Simulation summary

We ran GGA-PBE on Sc7Sn in P-6m2 and found that its net magnetization is 0.06 Bohr magnetons per atom.
When ordered Cd$_{0.5}$Hg$_{0.5}$S in P4/mmm is calculated with PET-MAD-S 1.6 (machine-learned potential), the lowest optical phonon frequency at Γ (imaginary shown as negative) is 52.96 cm-1.
When ordered RuGe$_{0.5}$Si$_{0.5}$ in P4/mmm is calculated with GGA-PBEsol (remark: without LO-TO splitting), the highest Γ-point phonon frequency is 404 cm-1.
Experimentally, SmAg2In (Fm-3m) has a volume of 21.45 Å³/atom (diffraction). We ran r²SCAN on SmAg2In in Fm-3m and found that its cell volume per atom is 21.7 Å³/atom.
In the lab, undoped Cu2O (cuprite, Pn-3m) shows a band gap of 2.17 eV. We ran r²SCAN+D3(BJ) on N replacing O ($\mathrm{N_{O}}$) in cuprite Cu$_{2}$O (25% N substitution) and found that its calculated maximum bandgap in the neighbourhood of the Fermi energy is 1.007 eV and its calculated HOMO-LUMO energy gap ΔE$_{HL}$ is 0.000 eV.
We ran GGA-PBEsol on rhombohedral Al$_{4}$C$_{3}$ and found that its lowest optical phonon frequency at Γ (imaginary shown as negative) is 167.8 cm-1, its mean κ$_{lat}$ (T = 300 K) is 25.63 W m-1 K-1, its lattice thermal conductivity perpendicular to the c axis at 300 K is 26.33 W m-1 K-1, its c-axis phonon thermal conductivity κ$_{ph}$ at T = 300 K is 24.23 W m-1 K-1 and its mean phonon thermal conductivity κ$_{ph}$ at 300 K, excluding phonon-isotope scattering is 25.68 W m-1 K-1.
We ran GGA-PBEsol on ZrFe$_{6}$SiGe$_{5}$ in P$\bar{6}$m2 and found that its formation energy per atom is -0.40 eV atom⁻¹.
We ran r²SCAN on a neutral vacancy on the Ac sublattice ($\mathrm{V_{Ac}}$) in Ba$_{3}$Ac intermetallic in P6$_{3}$/mmc (24 atoms per supercell) and found that its mean density of states in a window of roughly ±0.4 eV centred on E$_{F}$ is 1.743 states/eV per atom.
When potassium magnesium chloride (K$_{2}$MgCl$_{4}$) in I4/mmm is calculated with GGA-PBEsol (remark: without LO-TO splitting), the highest Γ-point phonon frequency is 311 cm-1.
When PbSi$_{4}$C$_{5}$ in I$\bar{4}$ is calculated with PBE0@PBE, the calculated maximum bandgap in the neighbourhood of the Fermi energy is 3.412 eV and the calculated HOMO-LUMO energy gap ΔE$_{HL}$ is 3.412 eV.
When K4Li2Y3H10 in I4/mmm is calculated with GGA-PBE, the density is 2.03 g/cm^3, the energy relative to competing phases is 44 meV per atom, the cohesive energy of the solid is 2.63 eV atom⁻¹ and the DOS at the Fermi level is 0.19 per eV per atom.
When Tl3Cu8S8 in Imm2 (no spin) is calculated with r²SCAN, the calculated energy band gap is 0.00 eV.
We ran r²SCAN on Li7Mn3P5 in C2 and found that its cell volume per atom is 16.4 Å³/atom.
When Pb$_{2}$SeI$_{2}$ in R$\bar{3}$m is calculated with r²SCAN, of the electrons alone, at long wavelengths, the birefringence is 0.466 and the RI is 2.841.
When ScMnCo$_{2}$ intermetallic in Fm$\bar{3}$m (double counting: fixed, kelvin: 600) is calculated with PBEsol+DMFT at 600 K with a fixed double counting, paramagnetic, the PM-state E$_{gap}$ (DMFT) is 0.0 eV, the largest long-time local moment (z component, paramagnetic DMFT) is 3.5 Bohr magnetons and the largest DMFT instantaneous local moment m$_{inst}$ along the spin quantisation axis is 3.64 Bohr magnetons.
When hexagonal BaTiS$_{3}$ in P6$_{3}$/mmc is calculated with r²SCAN, the density is 4.02 g/cm^3, the energy relative to competing phases is 14 meV per atom and the cohesive energy of the solid is 5.04 eV atom⁻¹.
When EuPt$_{3}$Cu$_{2}$ intermetallic in P6/mmm is calculated with r²SCAN, the formation energy per atom is -0.62 eV atom⁻¹.
When antifluorite K$_{2}$O in Fm$\bar{3}$m is calculated with G0W0 with the Bethe-Salpeter equation (from r²SCAN), the lowest zero-momentum exciton energy E$_{X}$ (G0W0/BSE) is 3.42 eV and the calculated binding energy of the exciton associated with the optical gap is 0.73 eV.
When AlBN$_{2}$ in P$\bar{4}$m2 (-1% isotropic strain within the (110) plane) is calculated with optB88-vdW, the calculated minimum direct band gap is 3.155 eV.
When strontium chromium chloride (Sr$_{2}$CrCl$_{6}$) in P$\bar{1}$ is calculated with r²SCAN+rVV10, the maximum magnetic moment on an individual atom is 3.37 Bohr magnetons, the spontaneous magnetization is 0.00 T and the energy by which FM order is favored over the best competing order is -1.3 meV per magnetic atom.
When PdNiAuZn intermetallic in P4$_{2}$/mmc is calculated with GGA-PBEsol (remark: doubtful: the cells may differ in a second way, such as a distortion that only some of them made, so their differences needn't come from the stated change), the density is 12.94 g/cm^3 and the average nearest-neighbor distance is 2.653 Å.
When RuTi in Pm-3m (on the lattice of RuAl) is calculated with GGA-PBEsol, the electron-phonon resistivity at 300 K is 4.1 micro-ohm cm.
We ran LAK on cadmium tin telluride (Cd$_{3}$SnTe$_{4}$) in P4/mmm (remark: doubtful: it includes the strain energy of another functional's geometry) and found that its formation energy per atom is -0.27 eV atom⁻¹.
When ReIr$_{3}$ intermetallic in Pm$\bar{3}$m is calculated with GGA-PBE, the density is 21.79 g/cm^3, the energy relative to competing phases is 46 meV per atom, the cohesive energy of the solid is 7.56 eV atom⁻¹ and the DOS at the Fermi level is 1.00 per eV per atom.